DFT results

crystal; space group; system; functional; remark; result; expt.
indium monosulfide (InS); Pnnm; temperature: 300, bands: hse06, carriers: electrons, doping: 19; AMSET without the carriers' screening of phonons (r²SCAN's bands fitted to HSE06's, with spin-orbit coupling); -; "mobility of electrons at 300 K by AMSET 83 cm²/(V s); mobility of electrons at 300 K by AMSET along the second-best axis 63 cm²/(V s); share of polar phonons in the pure crystal's scattering of electrons at 300 K 94 %; rate at which polar phonons scatter electrons in the pure crystal at 300 K 54.2 per ps; mobility with 10¹⁹ electrons per cm³ at 300 K by AMSET 54 cm²/(V s); conductivity with 10¹⁹ electrons per cm³ at 300 K by AMSET 86 S/cm"; electron mobility 50 cm²/(V s) (single crystal, 295 K, Hall mobility, Hall effect)
WSeTe on WTeSe; -; -; HSE06 with r²SCAN's spin-orbit shift; -; "calculated lower sheet's gap 1.493 eV; calculated upper sheet's gap 1.493 eV"; -
CuGa7Sr2; P-4m2; -; r²SCAN; -; volume 20.2 Å³/atom; -
SmZnPO; R-3m; -; r²SCAN; -; "rms displacement at 298 K (Sm, c) 0.069 Å; rms displacement at 298 K (Sm, perpendicular to c) 0.068 Å; rms displacement at 298 K (Zn, c) 0.099 Å; rms displacement at 298 K (Zn, perpendicular to c) 0.089 Å; rms displacement at 298 K (P, c) 0.077 Å; rms displacement at 298 K (P, perpendicular to c) 0.076 Å"; -
Ca2AlTiSi2O9F; P-1; -; r²SCAN; -; mean electron effective mass 2.20 m_e; -
AlGa5Ti6; C2/m; -; r²SCAN; -; "mean Bader charge (Ti) 0.92 e; mean Bader charge (Ga) -1.06 e; mean Bader charge (Al) -0.21 e"; -
Sc2Co4GaGe3; P-4m2; -; r²SCAN; -; "log moment slope with log volume 9.11; hydrostatic bulk modulus 138 GPa"; -
KAlH2; Cmcm; -; r²SCAN; -; "elastic constant (C44) 10.8 GPa; elastic constant (C55) 18.1 GPa; elastic constant (C66) 4.9 GPa"; -
HfCdGa2; P4/mmm; -; MACE-MPA-0 (machine-learned potential); without LO-TO splitting; highest zone-center phonon frequency 166 cm-1; -
ordered Ga0.5Al0.5Sb0.5As0.5; R3m; T = 600 K; r²SCAN+rVV10; -; "lattice thermal conductivity within one 100 nm grain (a) 6.7 W/(m K); lattice thermal conductivity within one 100 nm grain (b) 6.7 W/(m K); lattice thermal conductivity within one 100 nm grain (c) 5.9 W/(m K)"; -
dipotassium tellurate (K2TeO4); I4/mmm; -; r²SCAN; -; volume 14.8 Å³/atom; K2TeO4 (Pnma): volume 18.52 Å³/atom (diffraction)
fluorite-type lead(IV) oxide; -; -; r²SCAN; -; formation energy -0.85 eV/atom; PbO2 (tetragonal, P42/mnm): formation enthalpy -277.4 kJ/mol, or -0.9584 eV/atom (298 K)